Be2GeSiP4 (I-4) / DFT-r2SCAN / pressure derivative of the highest mode frequency: 10.3 cm-1/GPa / −d ln ω$_{max}$/d ln V: 1.63 / lowest mode Grüneisen constant from 50 cm-1 upwards: -0.5 / K: 95 GPa
HfGeSe (P4/nmm) / DFT-r2SCAN / pressure derivative of the highest mode frequency: 2.6 cm-1/GPa / −d ln ω$_{max}$/d ln V: 1.37 / lowest mode Grüneisen constant from 50 cm-1 upwards: 1.0 / K: 117 GPa
MgAg$_{2}$GeS$_{4}$ (I-4) / DFT-r2SCAN / pressure derivative of the highest mode frequency: 8.3 cm-1/GPa / −d ln ω$_{max}$/d ln V: 1.34 / lowest mode Grüneisen constant from 50 cm-1 upwards: 0.51 / K: 61 GPa
Mg$_{5}$Te$_{4}$Se (P3m1) / r²SCAN+rVV10 / pressure derivative of the highest mode frequency: 8.1 cm-1/GPa / −d ln ω$_{max}$/d ln V: 1.03 / lowest mode Grüneisen constant from 50 cm-1 upwards: -1.2 / K: 40 GPa
TiGeSi (C2/c) / DFT-r2SCAN / pressure derivative of the highest mode frequency: 4.7 cm-1/GPa / −d ln ω$_{max}$/d ln V: 1.63 / lowest mode Grüneisen constant from 50 cm-1 upwards: 1.4 / K: 132 GPa
TiZr$_{3}$Pb$_{4}$O$_{12}$ (Pm) / DFT-r2SCAN / pressure derivative of the highest mode frequency: 8.0 cm-1/GPa / −d ln ω$_{max}$/d ln V: 1.28 / lowest mode Grüneisen constant from 50 cm-1 upwards: -6.8 / K: 123 GPa
ScPt2Sn (Fm-3m) / DFT-r2SCAN / pressure derivative of the highest mode frequency: 3.0 cm-1/GPa / −d ln ω$_{max}$/d ln V: 2.27 / lowest mode Grüneisen constant from 50 cm-1 upwards: 2.27 / K: 159 GPa
Aurivillius-phase Nb$_{2}$Bi$_{2}$SrO$_{9}$ (Cmc2$_{1}$) / DFT-r2SCAN / pressure derivative of the highest mode frequency: 6.3 cm-1/GPa / −d ln ω$_{max}$/d ln V: 0.51 / K: 71 GPa
HoCsSiS$_{4}$ (P2$_{1}$2$_{1}$2$_{1}$) / r²SCAN+rVV10 / pressure derivative of the highest mode frequency: 7.9 cm-1/GPa / −d ln ω$_{max}$/d ln V: 0.40 / lowest mode Grüneisen constant from 50 cm-1 upwards: 0.19 / K: 29 GPa
Zn$_{2}$MgS$_{3}$ (Cmc2$_{1}$) / DFT-r2SCAN / pressure derivative of the highest mode frequency: 8.7 cm-1/GPa / −d ln ω$_{max}$/d ln V: 1.75 / lowest mode Grüneisen constant from 50 cm-1 upwards: -1.3 / K: 71 GPa
Ag$_{2}$Sr$_{5}$O$_{8}$ (I4/mmm) / DFT-r2SCAN / pressure derivative of the highest mode frequency: 5.6 cm-1/GPa / −d ln ω$_{max}$/d ln V: 0.99 / lowest mode Grüneisen constant from 50 cm-1 upwards: 0.5 / K: 99 GPa
TiS2 (R-3m) / r²SCAN+rVV10 / pressure derivative of the highest mode frequency: 1.9 cm-1/GPa / −d ln ω$_{max}$/d ln V: 0.12 / lowest mode Grüneisen constant from 50 cm-1 upwards: 0.12 / K: 25 GPa; vs experimental value: TiS2 (P-3m1): bulk modulus 45.9 GPa (by x-ray diffraction under pressure)
Al$_{2}$Ag$_{2}$Te$_{3}$S (C2) / r²SCAN+rVV10 / pressure derivative of the highest mode frequency: 10.8 cm-1/GPa / −d ln ω$_{max}$/d ln V: 1.35 / lowest mode Grüneisen constant from 50 cm-1 upwards: -0.1 / K: 51 GPa
SnAuSm (P6$_{3}$mc) / DFT-r2SCAN / pressure derivative of the highest mode frequency: 3.7 cm-1/GPa / −d ln ω$_{max}$/d ln V: 2.00 / lowest mode Grüneisen constant from 50 cm-1 upwards: 1.4 / K: 82 GPa
Nb3Ga2 (P4/mbm) / DFT-r2SCAN / pressure derivative of the highest mode frequency: 3.0 cm-1/GPa / −d ln ω$_{max}$/d ln V: 1.71 / lowest mode Grüneisen constant from 50 cm-1 upwards: 1.2 / K: 178 GPa
B2 CuPd / DFT-r2SCAN / pressure derivative of the highest mode frequency: 2.8 cm-1/GPa / −d ln ω$_{max}$/d ln V: 2.28 / lowest mode Grüneisen constant from 50 cm-1 upwards: 2.28 / K: 173 GPa
Au$_{2}$Mn (I4/mmm) / DFT-r2SCAN / pressure derivative of the highest mode frequency: 3.6 cm-1/GPa / −d ln ω$_{max}$/d ln V: 2.64 / lowest mode Grüneisen constant from 50 cm-1 upwards: 2.3 / K: 128 GPa
TiFeF$_{6}$ (P-1) / r²SCAN+U / pressure derivative of the highest mode frequency: -5.1 cm-1/GPa / −d ln ω$_{max}$/d ln V: -0.10 / lowest mode Grüneisen constant from 50 cm-1 upwards: -0.1 / K: 12 GPa
W$_{3}$Ti (P4/mmm) / DFT-r2SCAN / pressure derivative of the highest mode frequency: 1.9 cm-1/GPa / −d ln ω$_{max}$/d ln V: 1.60 / lowest mode Grüneisen constant from 50 cm-1 upwards: 1.2 / K: 259 GPa
CoRu7 (P-6m2) / DFT-r2SCAN / pressure derivative of the highest mode frequency: 2.2 cm-1/GPa / −d ln ω$_{max}$/d ln V: 2.70 / lowest mode Grüneisen constant from 50 cm-1 upwards: 1.9 / K: 311 GPa
GaSc$_{3}$O (Cmcm) / DFT-r2SCAN / pressure derivative of the highest mode frequency: 7.4 cm-1/GPa / −d ln ω$_{max}$/d ln V: 1.96 / lowest mode Grüneisen constant from 50 cm-1 upwards: 0.79 / K: 107 GPa
PbZrO4 (I41/a) / DFT-r2SCAN / pressure derivative of the highest mode frequency: 4.2 cm-1/GPa / −d ln ω$_{max}$/d ln V: 1.07 / lowest mode Grüneisen constant from 50 cm-1 upwards: -0.05 / K: 169 GPa
PtLa (Cmcm) / DFT-r2SCAN / pressure derivative of the highest mode frequency: 2.5 cm-1/GPa / −d ln ω$_{max}$/d ln V: 1.70 / lowest mode Grüneisen constant from 50 cm-1 upwards: 0.8 / K: 89 GPa
NbMnF$_{6}$ (P-1) / r²SCAN+U / pressure derivative of the highest mode frequency: -10.3 cm-1/GPa / −d ln ω$_{max}$/d ln V: -0.15 / lowest mode Grüneisen constant from 50 cm-1 upwards: -1.2 / K: 8.9 GPa
D03 Mg$_{3}$La / DFT-r2SCAN / pressure derivative of the highest mode frequency: 7.2 cm-1/GPa / −d ln ω$_{max}$/d ln V: 1.20 / lowest mode Grüneisen constant from 50 cm-1 upwards: 1.2 / K: 38 GPa